- SmFeC2 (space group Amm2): DFT (r2SCAN) average volume per atom 13.1 Å³ per atom
- LaMg3P3 (space group P-31m): DFT (r2SCAN) density 3.03 g/cm³, formation energy ΔEcp relative to the most competing phases 55 meV/atom, cohesive energy 3.80 eV per atom
- Pd5Cd4Si (space group P4/mmm): DFT (PBEsol) theoretical band gap 0.00 eV
- rock-salt ScN: DFT (PBE) average volume per atom 11.5 Å³ per atom [measured: volume 11.39 Å³/atom (diffraction)]
- CdTe, ε_biax = +1% in the (001) plane: PW91 hole effective mass (harmonic mean over directions) 0.139 m₀ [measured: unstrained CdTe (zincblende, F-43m): hole mass 0.75 m_e (300 K)]
- Ba2LaP2 (space group P-3m1): optB86b-vdW ΔHf -1.16 eV per atom
- monoclinic Na3AlF6: r2SCAN+rVV10 density 3.10 g/cm³, formation energy ΔEcp relative to the most competing phases -35 meV/atom, cohesive energy 4.68 eV per atom [measured: density 2.9 g/cm³ (cryolite, monoclinic)]
- Cr5S3Cl4 (space group P1): r2SCAN+rVV10 theoretical band gap 0.35 eV
- BaYCuMnO5 (space group P4/nmm): DFT (r2SCAN) density 6.27 g/cm³, formation energy ΔEcp relative to the most competing phases 82 meV/atom, cohesive energy 5.59 eV per atom, total density of states (TDOS) at EF 0.23 per eV per atom
- ordered Hf0.5Ti0.5Co2Si (space group P4/mmm): DFT (r2SCAN) ΔHf -0.62 eV per atom
- cristobalite-type BAsO4 (space group I-4): PBE+D3(BJ) theoretical minimum direct band gap 4.906 eV
- GaBP2 (space group P3m1): DFT (r2SCAN) theoretical band gap 0.52 eV
- BaCo2(PO4)2·H2O (space group C2): r2SCAN+U density 4.09 g/cm³, formation energy ΔEcp relative to the most competing phases 6 meV/atom
- Ta3Cr2NiSi3 (space group Amm2): DFT (PBE) density 10.48 g/cm³, formation energy ΔEcp relative to the most competing phases 25 meV/atom, cohesive energy 6.21 eV per atom, total density of states (TDOS) at EF 0.58 per eV per atom
- LiBaAs (space group P-6m2), at 1.5 GPa: DFT-LDA theoretical band gap 0.52 eV
- Li2ZrCl6 (space group P-31m): DFT (r2SCAN) density 2.68 g/cm³, formation energy ΔEcp relative to the most competing phases 7 meV/atom, cohesive energy 3.93 eV per atom [measured: Li2ZrCl6 (phase not stated): density 2.5 g/cm³ (298 K)]